In the lab, SrZnO2 (Pnma) shows a band gap of 3.95 eV (nanostructure, optical absorption edge). We ran TASK on strontium zincate (R-3m, no. 166) (-2% biaxial strain in the (10-10) plane) and found that its calculated minimum vertical band gap is 4.475 eV.
When Ta2MoO8 (Cmm2) (+2.4% biaxial strain in the (100) plane) is calculated with DFT (r2SCAN), the longest O bond length in the first coordination shell is 2.293 Å and the lattice strain Δd/d<sub>0</sub> of the (100) planes is -1.370 %.
We ran DFT (r2SCAN) on NbFeIrGa (F-43m) and found that its n(Ga 4s) per atom summed over filled states is 1.1, its centre of gravity of the occupied Ga 4s states with respect to the Fermi energy is -7.95 eV, its n(Ga 4p) per atom summed over filled states is 2.5 and its centre of gravity of the occupied Ga 4p states with respect to the Fermi energy is -4.04 eV.
When C2 Cu1 K1 (P4/mmm, no. 123) is calculated with SevenNet-l3i5 (machine-learned potential), the bulk modulus B<sub>0</sub> is 32 GPa.
We ran SevenNet-l3i5 (machine-learned potential) on rubidium dibromoiodate (R-3m, no. 166) and found that its frequency of the lowest Γ-point optical mode (negative values denote imaginary frequencies) is 42.84 cm^-1.
When C<sub>16</sub>H<sub>18</sub>O<sub>8</sub>Zn (C2, no. 5) is calculated with r2SCAN+rVV10, the energy separation between the two highest valence bands is 0.00 eV.
When Ba2 Mn1 Se6 Ti1 (P-3m1, no. 164) (+2.25% biaxial strain in the (0001) plane, other dimensions held) is calculated with DFT (PBEsol) (remark: not the ground state), the frequency of the lowest Γ-point optical mode (negative values denote imaginary frequencies) is -41.79 cm^-1.
We ran HSE06 + SOC on valence-band holes in Al17 N3 O21 (P1, no. 1) (remark: The holes are so heavy that they may hop rather than move in bands, which the calculation assumes) and found that its Seebeck coefficient at 600 K and a carrier concentration of 1e+18 cm⁻³ is 776 μV/K, its Seebeck coefficient at 600 K and a carrier concentration of 1e+19 cm⁻³ is 578 μV/K, its Seebeck coefficient at 600 K and a carrier concentration of 1e+20 cm⁻³ is 380 μV/K and its Seebeck coefficient at 600 K and a carrier concentration of 1e+21 cm⁻³ is 180 μV/K.
We ran LAK on Al3 Ba1 Mg1 (I-4m2, no. 119) (+2% uniaxial strain along [100]) and found that its density of states within about 0.2 eV of the Fermi energy is 0.345 states/eV per atom, its energy relative to the unstrained structure is 2.442 meV per atom and its tension-positive uniaxial stress is 1.567 GPa.
We ran HSE06 + SOC on CB electrons in Ag1 In2 Sb1 Te2 (Cmc2<sub>1</sub>, no. 36) and found that its (PF/τ)_max (300 K, abs(S) ≥ 100 μV/K) is 1.0 ×10¹⁰ W/(m K² s).
When Bi4 La2 O9 (100) (C2, no. 5) is calculated with r2SCAN+rVV10 (remark: the crystal distorts in a learned potential), the surface electron affinity (semilocal DFT) is 2.46 eV and the surface IE (semilocal DFT) is 4.30 eV.
We ran r2SCAN shifted to the HSE06 gap on NaLiGa2Si4O12 (C2) and found that its direct-transition absorption onset at α = 1 × 10⁴ cm⁻¹ is 6.70 eV, its calculated E<sub>onset</sub> − E<sub>g</sub> is 0.23 eV, its direct-transition absorption onset at α = 10 × 10⁴ cm⁻¹ is 7.80 eV, its coefficient of direct absorption for 589 nm light is 0.00 per μm and its photovoltaic efficiency limit of a 0.5 μm film from direct optical transitions is 0.0 %.